First-principles data

With PBE, we obtain for trigonal ZnBeS₂ in P3m1 (+1.5% equibiaxial strain in (0001)) an energy relative to the unstrained structure of 3.566 meV per atom and a half-trace of the in-plane stress tensor (compression negative) of 2.387 GPa. Calculations on rhombohedral Ca₂AsCl in R3̄m with r²SCAN yield a ρ of 2.97 g/cm3 and a cohesive energy per atom of 4.01 eV per atom. Calculations on tetragonal Mn₄BaKP₄ in P4/mmm with r²SCAN yield a ρ of 4.10 g/cm3, an energy relative to competing phases of 7 meV per atom, a cohesive energy per atom of 3.79 eV per atom and a DOS at the Fermi level of 0.29 per eV per atom. Calculations on trigonal K₂HfB₂O₆ in P3̄ with HSE06 yield a computed smallest direct gap of 5.94 eV and a bandgap calculated with spin–orbit coupling (SOC) of 5.94 eV. Calculations on rhombohedral germanium selenide with r²SCAN yield a conduction-band effective mass of 0.26 m0. With r²SCAN, we obtain for monoclinic Cu₂Na₂TeO₆ in C2/m a largest atomic magnetic moment of 0.65 Bohr magnetons, a J_s of 0.00 T and a lowest energy among non-FM spin configurations, referenced to FM of -15.3 meV per magnetic atom. With r²SCAN, we obtain for tetragonal Co₂IrMo in P4/mmm (lattice fixed to that of TaIrCo₂) a computed bandgap energy of 0.00 eV. Calculations on trigonal VCrLiF₆ in P312 with r2SCAN+U yield a largest atomic magnetic moment of 2.39 Bohr magnetons, a J_s of 0.00 T and a lowest energy among non-FM spin configurations, referenced to FM of -30 meV per magnetic atom. With LDA, we obtain for a neutral Co-site vacancy (VCo) (site 1 of 2) in orthorhombic NiCo₃Si₈ in Pmmm (24-atom supercell) an electronic DOS in a window of about ±0.4 eV centered on the Fermi energy of 0.268 states/eV per atom. With r2SCAN+rVV10, we obtain for tetragonal BaU₂O₇ (barium diuranate) in I4₁/amd a K_0 of 87 GPa. Calculations on rhombohedral Li₄PCl (112̄0) in R3̄m (8.4 Å slab) with PBE0@PBE yield a computed lowest direct bandgap of 2.842 eV. Calculations on tetragonal WSiC₂ in P4̄m2 with r²SCAN yield an electronic DOS in a window of about ±0.2 eV centered on the Fermi energy of 0.446 states/eV per atom. With HSE06, we obtain for trigonal Tc₂TiO₆ in P3̄1m a ΔH_f of -2.06 eV per atom. Calculations on rhombohedral K₂SrC₂O₆ in R3̄m with r2SCAN+rVV10 yield a ρ of 2.96 g/cm3, an energy relative to competing phases of 16 meV per atom and a cohesive energy per atom of 5.49 eV per atom. With PBEsol, we obtain for tetragonal Be₂NbB₂ in I4/mmm a full-QHA α_V/3 at 300 K (PBEsol) of 7.2 ppm/K and a proportion of the expansion from γ > 0 modes offset by γ < 0 modes at 300 K in PBEsol of 0.0 %. With r2SCAN+rVV10, we obtain for monoclinic LaBC in C2/m a magnetic moment of 0.00 μB per atom. With PBEsol, we obtain for rhombohedral ZnSnO₃ (zinc metastannate) in R32 a direction-averaged hole mass m_h (harmonic mean) of 1.720 m0. Calculations on 2H-aluminum nitride (+1.2% equibiaxial strain in (0001)) with MEAM (force field) yield an energy relative to the unstrained structure of 3.258 meV per atom and a half-trace of the in-plane stress tensor (compression negative) of 4.024 GPa. With PBE, we obtain for calcite-type vanadium borate a ρ of 4.01 g/cm3, a cohesive energy per atom of 6.50 eV per atom and a DOS at the Fermi level of 0.40 per eV per atom. Calculations on O3-NaCrO2 in R-3m (double counting: following, kelvin: 600) with PBEsol+DMFT at 600 K yield a magnetic-ion share of the DMFT DOS at the gap edge where that share is smaller (0 if gapless or if a wide band sets the gap) of 81 % and an average long-lived magnetic moment of the Cr atoms from DMFT of 2.9 Bohr magnetons. Calculations on alpha-titanium with revPBE yield a resistivity–mean free path product in the basal plane of 12.41 10⁻¹⁶ Ω m² and a ρλ along the c-axis of 9.843 10⁻¹⁶ Ω m². With r²SCAN, we obtain for rhombohedral La₃Ba₅As₆ in R3 a ρ of 5.70 g/cm3, an energy relative to competing phases of 58 meV per atom, a cohesive energy per atom of 4.25 eV per atom and a DOS at the Fermi level of 0.54 per eV per atom. With r2SCAN+D4, we obtain for hexagonal lithium antimonide a volume per atom of 18.5 Å^3/atom. Experiment gives Li3Sb (P63/mmc) a volume of 19.88 Å³/atom (diffraction). With r2SCAN+D4, we obtain for trigonal ordered NbSe₁.₅S₀.₅ in P3m1 a ΔH_f of -1.07 eV per atom. With r²SCAN, we obtain for monoclinic Fe₂GeSe₅ in C2 a largest atomic magnetic moment of 3.38 Bohr magnetons, a J_s of 0.00 T and a lowest energy among non-FM spin configurations, referenced to FM of -416.8 meV per magnetic atom. Calculations on monoclinic FeVO₄ (iron vanadate) in P2/c with PBE yield a ρ of 4.20 g/cm3 and a cohesive energy per atom of 5.59 eV per atom. In experiments on FeVO4 (P-1), the density is 3.6 g/cm³. With r2SCAN+U, we obtain for rhombohedral Cr₄K₃O₁₂ in R3 a magnetic moment of 0.00 μB per atom. Calculations on orthorhombic Ir₂CeB₂ in Fddd with PBE yield a magnetic moment of 0.20 μB per atom. With vdW-DF-cx, we obtain for the (11-20) surface of SrCd2PSb in P3m1 (9.0 Å film) a surface electron affinity (EA) of 3.38 eV. With r²SCAN, we obtain for Ta6NbSb in Pm-3 a ΔH_f of -0.09 eV per atom. With SevenNet-0 (machine-learned potential), we obtain for beta-brass (ZnCu) (under biaxial strain of +2% in the (111) plane, other dimensions fixed) a min. optical phonon freq. at Γ (imag. as negative) of 158.8 1/cm. With GFN1-xTB (tight binding), we obtain for h-boron nitride (+2% equibiaxial strain in (0001)) a conduction-band effective mass of 0.72 m0.